Computed values

As measured, SnNb2O6 (C2/c) has a volume of 12.87 Å³/atom (diffraction). foordite SnNb$_2$O$_6$ was studied in r2SCAN, where its equilibrium volume at room temperature equals 13.13 Å³ per atom, its density at room temperature equals 5.63 g/cm^3, its static-lattice bulk modulus equals 107 GPa, its B(0 K) equals 106 GPa, its B(300 K) equals 104 GPa and its C$_p$(300 K) equals 175.5 J/(mol K).

When Al4 O7 Sr1 (C2/c) is measured, the volume is 13.03 Å³/atom (diffraction). When Al4 O7 Sr1 (β, orthorhombic, Cmme) is measured, the density is 4.84 g/cm³ (single crystal, X-ray density, phase prepared at high pressure). Within r2SCAN, Al4 O7 Sr1 (C2/c) is found to have an equilibrium volume at room temperature of 13.20 Å³ per atom, a density at room temperature of 3.22 g/cm^3, a static-lattice bulk modulus of 113 GPa, a B(0 K) of 111 GPa, a B(300 K) of 110 GPa and a C$_p$(300 K) of 202 J/(mol K).

Experiment gives ZnSiAs2 (I-42d) a density of 4.7 g/cm³ (chalcopyrite). Within r2SCAN, chalcopyrite ZnSiAs2 (I-42d) is found to have an equilibrium volume at room temperature of 21.63 Å³ per atom, a density at room temperature of 4.67 g/cm^3, a static-lattice bulk modulus of 77 GPa, a B(0 K) of 76 GPa, a B(300 K) of 75 GPa and a C$_p$(300 K) of 90.4 J/(mol K).

Experimentally, Bi2Te2Se (R-3m) has a density of 8.08 g/cm³ (kawazulite, calculated from X-ray cell). Experimentally, Bi2Te2Se (alloy, R-3m) has a bulk modulus of 38.3 GPa (synchrotron powder diffraction). tetradymite-type Bi$_2$Te$_2$Se was studied in r2SCAN+rVV10, where its equilibrium volume at room temperature equals 33.47 Å³ per atom, its density at room temperature equals 7.46 g/cm^3, its static-lattice bulk modulus equals 28 GPa, its B(0 K) equals 27 GPa, its B(300 K) equals 25 GPa and its C$_p$(300 K) equals 124.0 J/(mol K).

Within r2SCAN+rVV10, As1 Cu1 Ga2 Te2 (I$\bar{4}$m2) is found to have an equilibrium volume at room temperature of 25.58 Å³ per atom, a density at room temperature of 5.77 g/cm^3, a static-lattice bulk modulus of 63 GPa, a B(0 K) of 62 GPa, a B(300 K) of 61 GPa and a C$_p$(300 K) of 143.4 J/(mol K).

Experimentally, CaSi (Cmcm) has a volume of 24.22 Å³/atom (diffraction), a density of 2.386 g/cm³ (X-ray) and a heat capacity of 46.42 J/(mol K) (orthorhombic, 298.15 K). CrB-type CaSi (Cmcm) was studied in r2SCAN, where its equilibrium volume at room temperature equals 24.03 Å³ per atom, its density at room temperature equals 2.35 g/cm^3, its static-lattice bulk modulus equals 56 GPa, its B(0 K) equals 55 GPa, its B(300 K) equals 54 GPa and its C$_p$(300 K) equals 46.8 J/(mol K).

Cd1 Mg1 Te2 (R3m) was studied in r2SCAN+rVV10, where its equilibrium volume at room temperature equals 34.17 Å³ per atom, its density at room temperature equals 4.76 g/cm^3, its static-lattice bulk modulus equals 40 GPa, its B(0 K) equals 40 GPa, its B(300 K) equals 40 GPa and its C$_p$(300 K) equals 95.6 J/(mol K).

O4 W1 Zr1 (I4$_1$/amd) was studied in r2SCAN+U, where its equilibrium volume at room temperature equals 10.70 Å³ per atom, its density at room temperature equals 8.77 g/cm^3, its static-lattice bulk modulus equals 279 GPa, its B(0 K) equals 272 GPa, its B(300 K) equals 268 GPa and its C$_p$(300 K) equals 114.0 J/(mol K).

Ca2Si5N8 (Cc) was studied in r2SCAN, where its equilibrium volume at room temperature equals 12.11 Å³ per atom, its density at room temperature equals 3.04 g/cm^3, its static-lattice bulk modulus equals 174 GPa, its B(0 K) equals 170 GPa, its B(300 K) equals 170 GPa and its C$_p$(300 K) equals 225 J/(mol K).

In experiments on ZnAl2Se4 (I-4), the volume is 23.58 Å³/atom (diffraction), the density is 4.37 g/cm³ (direct experimental density, not x-ray) and the bulk modulus is 43.7 GPa (defect chalcopyrite, second-order Birch-Murnaghan fit, high-pressure X-ray diffraction). Within r2SCAN, defect chalcopyrite ZnAl$_2$Se$_4$ is found to have an equilibrium volume at room temperature of 24.40 Å³ per atom, a density at room temperature of 4.23 g/cm^3, a static-lattice bulk modulus of 45 GPa, a B(0 K) of 44 GPa, a B(300 K) of 43 GPa and a C$_p$(300 K) of 160.3 J/(mol K).

In the lab, CrSi2 (P6222) shows a volume of 12.02 Å³/atom (diffraction), a density of 5 g/cm³ (300 K), a bulk modulus of 172 GPa (single crystal) and a heat capacity of 63.73 J/(mol K) (300 K). Within r2SCAN, C40 CrSi$_2$ is found to have an equilibrium volume at room temperature of 11.69 Å³ per atom, a density at room temperature of 5.12 g/cm^3, a static-lattice bulk modulus of 216 GPa, a B(0 K) of 211 GPa, a B(300 K) of 208 GPa and a C$_p$(300 K) of 61.2 J/(mol K).

Within r2SCAN, In2 O6 Sn1 Zn1 (R3) is found to have an equilibrium volume at room temperature of 12.18 Å³ per atom, a density at room temperature of 6.95 g/cm^3, a static-lattice bulk modulus of 163 GPa, a B(0 K) of 158 GPa, a B(300 K) of 155 GPa and a C$_p$(300 K) of 199 J/(mol K).